When NbSb2 (C2/m) is measured, the volume is 22.35 Å³/atom (diffraction). r2SCAN predicts that niobium diantimonide [C2/m] has a volume of 22.9 Å³ per atom.
r2SCAN predicts that HfFe3P2 [C2/m] has a volume of 12.5 Å³ per atom.
r2SCAN gives Mg16Co15Ge16As [I-42m] a volume of 15.5 Å³ per atom.
r2SCAN gives CsVI6 [C2/m] (remark: doubtful: it relaxed to a cell whose proportions differ from the given one's by over 8%) a volume of 43.6 Å³ per atom.
r²SCAN+rVV10 predicts that C17H16O2 [P2_1] has a volume of 8.8 Å³ per atom.
r²SCAN+rVV10 gives Y5AsSe4 [Immm] a volume of 23.8 Å³ per atom.
r²SCAN+rVV10 gives RbSrBeCl5 [C2/c] a volume of 29.6 Å³ per atom.
r2SCAN predicts that Ta3TiC2Pb2 [P3m1] has a volume of 16.2 Å³ per atom.
r²SCAN+rVV10 gives Er2InSe [Cmcm] a volume of 24.6 Å³ per atom.
r²SCAN+rVV10 predicts that RaSrBiAt [R3m] has a volume of 46.5 Å³ per atom.
PBEsol gives Hf3TaC [Pm-3m] a volume of 17.7 Å³ per atom.
r2SCAN predicts that Ba3LaInO6 [R-3c] has a volume of 17.8 Å³ per atom.
r²SCAN+rVV10 predicts that TlLaIn2Cl6 [R3] has a volume of 31.1 Å³ per atom.
r²SCAN+rVV10 predicts that C11H13BrO [P21] has a volume of 9.6 Å³ per atom.
As measured, unstrained YInO3 (P63cm) has a volume of 13.86 Å³/atom (diffraction). PBEsol gives yttrium indium oxide [Pnma] (+3% biaxial strain in the (001) plane) a volume of 13.2 Å³ per atom.
PBEsol gives MgCr2Pd9 [I4/mmm] (remark: not the ground state) a volume of 14.3 Å³ per atom.